CsRb3I4 in Pm-3m was studied in PBEsol0, where its theoretical VBM–CBM gap equals 5.5 eV.

Ba₃Tm₂S₆ in R3̄c, #167 was studied in HSE06 (remark: 4f levels left out), where its theoretical VBM–CBM gap equals 3.2 eV.

cubic Rb₂S (at 8 GPa) was studied in PBEsol, where its theoretical VBM–CBM gap equals 2.5 eV.

Within PBE0, rutile GeO2 in P42/mnm (+1% biaxial strain in the (001) plane, other dimensions held) is found to have a theoretical VBM–CBM gap of 4.1 eV. Experimentally, unstrained GeO2 (rutile, P42/mnm) has a band gap of 4.68 eV (10 K, optical absorption).

Within HSE06, MgMnSi in P4/nmm, #129 is found to have a theoretical VBM–CBM gap of 0.0 eV.

CsYMo₂O₈ in P3̄m1, #164 was studied in HSE06, where its theoretical VBM–CBM gap equals 5.7 eV.

alabandite (MnS) was studied in HSE06, where its theoretical VBM–CBM gap equals 2.8 eV.

Within PBE0, rock-salt BaS in Fm-3m (at 2 GPa) is found to have a theoretical VBM–CBM gap of 3.8 eV. When BaS (rock salt, Fm-3m) at ambient pressure is measured, the band gap is 3.8 eV (indirect).

half-Heusler LiMgP in F4̄3m, #216 was studied in SCAN, where its theoretical VBM–CBM gap equals 1.9 eV. When it is measured, the band gap is 2.43 eV (optical).

Within HSE06, Ce2N2Te in I4/mmm is found to have a theoretical VBM–CBM gap of 1.5 eV.

Within B3LYP, Na3As-type Li₃P is found to have a theoretical VBM–CBM gap of 2.1 eV.

Within an optimally tuned hybrid, LiBO₂ in Pna2₁, #33 is found to have a theoretical VBM–CBM gap of 12.0 eV. Measurements on LiBO2 (P21/c) find an optical gap of 7.56 eV (vacuum-UV transmission cutoff).

LaHBr₂ in P6₃/mmc, #194 was studied in HSE06, where its theoretical VBM–CBM gap equals 4.9 eV.

Within HSE06@PBE, BN in F-43m (-3% biaxial strain in the (001) plane) is found to have a theoretical VBM–CBM gap of 5.5 eV. When unstrained BN (zincblende, F-43m) is measured, the band gap is 6.4 eV (300 K).

RhTeCl in P-3m1 was studied in r²SCAN+rVV10, where its theoretical VBM–CBM gap equals 0.8 eV. When RhTeCl (Cm) is measured, the band gap is 0.7 eV (295 K, transmission EELS onset).

zinc-blende AlAs in F-43m (+1.6% biaxial strain in the (111) plane) was studied in r2SCAN, where its theoretical VBM–CBM gap equals 1.7 eV. When unstrained AlAs (F-43m) is measured, the band gap is 2.2 eV (298 K).

Within HSE06, Rb3SbTe4 in I-43m is found to have a theoretical VBM–CBM gap of 1.3 eV.

B₃P₂N in Imm2, #44 was studied in PBE+D3(BJ), where its theoretical VBM–CBM gap equals 0.7 eV.

BiMnCrS₄ in P2/m, #10 was studied in HSE06, where its theoretical VBM–CBM gap equals 0.0 eV.

Within WC, CdPbSe2 in P-4m2 is found to have a theoretical VBM–CBM gap of 0.6 eV.

Within r²SCAN+rVV10, NaTl2O2F3 in R-3m is found to have a theoretical VBM–CBM gap of 0.8 eV.

Within PBE0@PBE, cubic BAs is found to have a theoretical VBM–CBM gap of 2.5 eV. In the lab, it shows a band gap of 1.8 eV (approximate value).

Within HSE06, RbCa₂InI₆ in P2₁/m, #11 is found to have a theoretical VBM–CBM gap of 4.0 eV.

Within r²SCAN+rVV10, Rb₃WTe₄ in Cmcm, #63 is found to have a theoretical VBM–CBM gap of 0.0 eV.

ZnTe in F-43m was studied in LDA, where its theoretical VBM–CBM gap equals 1.4 eV. Measurements on it find a band gap of 2.3 eV (zincblende).

A freestanding sheet of InS was studied in HSE06, where its theoretical VBM–CBM gap equals 2.8 eV.

CaGaGeH in P3m1, #156 was studied in HSE06+D3(BJ), where its theoretical VBM–CBM gap equals 0.8 eV.

TmHfS in Pnma, #62 was studied in r2SCAN (remark: 4f levels left out), where its theoretical VBM–CBM gap equals 0.0 eV.

2H-SiC in P6₃mc, #186 was studied in GFN1-xTB (tight binding), where its theoretical VBM–CBM gap equals 2.7 eV. Measurements on it find a band gap of 3.3 eV (2H, 298 K, indirect, approximate).

CoICl in P3m1, #156 was studied in r²SCAN+U+rVV10, where its theoretical VBM–CBM gap equals 1.7 eV.

RhOCl in Pmmn, #59 was studied in HSE06, where its theoretical VBM–CBM gap equals 1.7 eV.

CrRuF7 in P-1 was studied in r²SCAN+U, where its theoretical VBM–CBM gap equals 1.1 eV.